First-principles data

- Cr2VS4 (Cm): r2SCAN meta-GGA formation energy -1.11 eV per atom
- ordered V3Sn0.75Ge0.25 (Pmmm, no. 47): r2SCAN meta-GGA formation energy -0.17 eV per atom
- TiCu3 (Pm-3m, no. 221): GGA-PBEsol formation energy 0.12 eV per atom
- LaPtGaAl2 (I4mm, no. 107): r2SCAN meta-GGA formation energy -0.99 eV per atom
- Al6P2As3Sb (P3m1, no. 156): PET-MAD-S 1.6 (machine-learned potential) formation energy -0.55 eV per atom
- Heusler Co2FeGe: r2SCAN meta-GGA formation energy -0.21 eV per atom [measured: formation enthalpy = -46 kJ/mol (at 298 K, by direct synthesis calorimetry)]
- RbNa2BO3 (Pmmn, no. 59): r2SCAN meta-GGA formation energy -2.14 eV per atom
- CeNd5N6 (C2/m, no. 12): r2SCAN meta-GGA formation energy -1.63 eV per atom
- Mg3LuTi2N3O3 (C2/m, no. 12): HSE06 hybrid DFT formation energy -2.08 eV per atom
- TiMnGa2 (P4/mmm): r2SCAN meta-GGA formation energy -0.37 eV per atom
- BePbZnCdS4 (I-4, no. 82): WC formation energy -0.67 eV per atom
- Bi2MgRhO6 (P21/c, no. 14): r2SCAN meta-GGA formation energy -1.50 eV per atom